compound & symmetry & case & theory & result & lab value \\
\hline
Li4 P2 Sr1 & No. 166 & - & HSE06 & theoretical smallest direct gap 2.49 eV & - \\
In2GaP3 & P-3m1 & - & RPBE+D3 & density of states within about 0.2 eV of the Fermi energy 0.516 states/eV per atom & - \\
BaAl2 & Fd-3m & neutral C interstitial, 24-atom cell & PBEsol & density of states within about 0.4 eV of the Fermi energy 0.438 states/eV per atom & - \\
cuprous oxide & No. 224 & Ni atom occupying a Cu lattice site, 1 of 16 replaced & r2SCAN & lattice constant a 4.250 angstrom; mean distance between the dopant and its 2 nearest neighbours 1.862 angstrom; relative change in volume per atom -0.644 % & - \\
zinc metasilicate ilmenite & - & - & r2SCAN & mass density 5.24 g/cm3; energy relative to the most stable decomposition products 115 meV/atom; cohesive energy per atom 5.31 eV/atom & density = 5.253 g/cm³ (ilmenite, X-ray density, powder X-ray diffraction) \\
ordered Mg0.5Zn0.5O & No. 166 & uniaxial strain ∥ [0001]: -1% & HSE06@PBE & theoretical smallest direct gap 4.920 eV & Mg0.5Zn0.5O (alloy, P63mc): band gap = 4.5 eV (film) \\
KNaCoO3 & Cmcm & - & r2SCAN+U & mass density 3.42 g/cm3; energy relative to the most stable decomposition products 49 meV/atom & - \\
Cl3 In1 Mg1 & No. 221 & - & r2SCAN+rVV10 with independent particles and G0W0's gap & high-frequency dielectric constant ε_∞ in the independent-particle approximation 3.50; Abbe value 33.7; spread in the absorption edge across light polarizations 0.00 eV; absorption coefficient at 230 nm 0.00 per μm & - \\